[r2SCAN] Sr2ZrReO6 (space group P21/c, monoclinic): volume per atom = 13.2 Å³/atom
[PBEsol] hcp Cd (space group P63/mmc): volume per atom = 21.2 Å³/atom; vs experiment: volume 21.59 Å³/atom (diffraction)
[r2SCAN+rVV10] BaPb3F12 (space group Cm): volume per atom = 13.9 Å³/atom
[r2SCAN] Y2RhIn (space group Fm-3m): volume per atom = 23.2 Å³/atom
[r2SCAN] ordered Sn0.25Si0.75 (space group P3m1, trigonal), biaxially strained by -2.4% in the (0001) plane: volume per atom = 22.5 Å³/atom
[r2SCAN] LiAlC (space group Pnma): volume per atom = 10.0 Å³/atom
[PBEsol] ZnSiN2 (space group P3m1, trigonal), P = 3 GPa: volume per atom = 10.3 Å³/atom
[PET-OMAD-S (machine-learned potential)] CdO (space group Fm-3m, cubic), P = 8 GPa: volume per atom = 12.3 Å³/atom; vs experiment: CdO (Fm-3m) at ambient pressure: volume 12.95 Å³/atom (diffraction)